DFT results

r2SCAN+rVV10 run on ScLaCa2Se4 (space group P2/m) finished: interband contribution to ε_2 at 0.5 eV = 2.7, interband contribution to ε_2 at 0.75 eV = 3.0, interband contribution to ε_2 at 1 eV = 6.4, interband contribution to ε_2 at 1.25 eV = 3.5, interband contribution to ε_2 at 1.5 eV = 2.2, interband contribution to ε_2 at 2 eV = 1.9
r2SCAN meta-GGA run on CuCaF6 (space group R-3), biaxially strained by -1.6% in the (0001) plane finished: mean atomic volume = 12.6 A^3/atom
r2SCAN meta-GGA run on Ta3GeB (space group Cmcm) finished: average imaginary part of the interband relative permittivity (800–2500 nm) = 39
r2SCAN meta-GGA run on In8Pd6Mg (space group R-3) finished: R(450 nm) = 54 %, R(550 nm) = 57 %, R(633 nm) = 55 %, R(650 nm) = 55 %
the study of adsorption in HSE06 (starting from r2SCAN's structures) run on Si7C5 (space group Pmc21), (010) surface plane, slab: large finished: E_ad of H using HSE06 = -1.14 eV
r2SCAN meta-GGA run on RaSe2 (space group C2/c) (remark: doubtful) finished: static ε_r = 10.1
r2SCAN meta-GGA run on Ca3SiSe5 (space group P21) finished: mean atomic volume = 28.7 A^3/atom
DFT (PBEsol) run on BaCaCu4Si4 (space group Cmmm) finished: B_0 = 93 GPa
r2SCAN meta-GGA run on zinc-blende GeSi (space group F-43m) finished: ratio of bulk to shear moduli (K/G) = 1.32, v_l = 6.57 km s⁻¹, transverse acoustic velocity = 4.03 km s⁻¹, v_m = 4.45 km s⁻¹, Debye temperature = 478 K, minimum lattice thermal conductivity = 1.1 W/mK
r2SCAN+U run on MnNiO2F2 (space group P2/c) finished: magnetic moment = 0.00 μB/atom
r2SCAN meta-GGA run on Ga2Sc5Ge (space group I4/mcm) finished: ħω_p = 1.84 eV, root mean square (RMS) electron velocity on the Fermi surface = 1.99 ×10⁵ m/s, electrical resistivity times electron MFP = 32.1 ×10⁻¹⁶ Ω m², ω_p,min = 1.77 eV, largest intraband plasma frequency = 1.87 eV, resistivity scaling figure of merit ρλ for the best axis = 31.4 ×10⁻¹⁶ Ω m²
r2SCAN meta-GGA run on Pr21Fe8C12Bi7 (space group Fm-3m) finished: interband contribution to ε_2 at 3 eV = 13, interband contribution to ε_2 at 5 eV = 9.7
MACE-MPA-0 (machine-learned potential) run on LiSrSb (space group P63/mmc) (remark: without LO-TO splitting) finished: highest phonon wavenumber at q = 0 (without LO–TO splitting) = 327 1/cm
r2SCAN+rVV10, for the best-conducting or the mean polarisation run on Li3F2 (space group R-3m) finished: threshold energy for interband transitions to give ε″ = 1 (most conductive or averaged polarisation) = 11.19 eV, first plasmon energy E_p (best-conducting or mean polarisation) = 3.55 eV
SevenNet-0 (machine-learned potential) run on AlCd2AgS4 (space group Aem2) finished: transverse sound velocity v_t of the polycrystalline aggregate = 1.938 km s⁻¹, θ_D from the mean sound velocity = 225.4 K
r2SCAN meta-GGA run on RuNiY2 (space group Fm-3m) finished: E_form = -0.34 eV per atom
r2SCAN meta-GGA run on Mn2WGe (space group I4/mmm) finished: mean atomic volume = 14.2 A^3/atom
r2SCAN meta-GGA run on NbCsB2O6 (space group Pmn21) finished: mean atomic volume = 14.8 A^3/atom; vs measured: volume = 14.58 Å³/atom (diffraction)
vdW-DF3-opt1 run on NbTiSb (space group I4mm) (remark: doubtful: it includes the strain energy of another functional's geometry) finished: E_form = -0.33 eV per atom
r2SCAN with spin–orbit coupling run on PbS3 (space group P21/m) (remark: The undoped crystal's own electrons and holes change the coefficient by 10 μV/K or more up to 10¹⁸ per cm³ at 600 K and up to 10¹⁹ at 900 K, and the second set's often at heavier doping and lower temperature too. Those values hang on the gap, and on giving electrons and holes the same relaxation time. r2SCAN usually makes a gap too narrow. HSE06 gives these bands a gap of 0.60 eV) finished: thermopower of the undoped material at 300 K assuming DOS-proportional scattering = -35 μV K⁻¹, thermopower of the undoped material at 600 K assuming DOS-proportional scattering = 30 μV K⁻¹, thermopower of the undoped material at 900 K assuming DOS-proportional scattering = 39 μV K⁻¹
r2SCAN meta-GGA run on Al4IrRh (space group C2/m) finished: average Rh Bader charge = -3.09 e, average Ir Bader charge = -4.08 e, average Al Bader charge = 1.79 e
r2SCAN meta-GGA run on ZrS2 (space group P21/m), at 600 kelvin finished: lattice heat conductivity = 4.6 W/mK, isotopically pure κ_ph = 4.6 W/mK, κ_L at 100 nm grain size = 3.3 W/mK, phonon thermal diffusivity = 2.3 mm²/s, constant-volume heat capacity = 1.96 MJ/(m³ K), C_v-weighted anharmonic phonon linewidth as % of frequency = 2.2
r2SCAN meta-GGA run on Ga4ZrHf2 (space group I4/mmm) finished: ħω_p = 4.27 eV, root mean square (RMS) electron velocity on the Fermi surface = 5.11 ×10⁵ m/s, electrical resistivity times electron MFP = 14.5 ×10⁻¹⁶ Ω m², ω_p,min = 3.76 eV, largest intraband plasma frequency = 5.15 eV, resistivity scaling figure of merit ρλ for the best axis = 10.8 ×10⁻¹⁶ Ω m²
PBE0 run on CaAs2O6 (space group P-31m) finished: high-frequency relative permittivity = 3.19, lowest optical phonon frequency at Γ = 189 1/cm, frequency of the highest optical mode at the Γ point (LO–TO splitting included) = 808 1/cm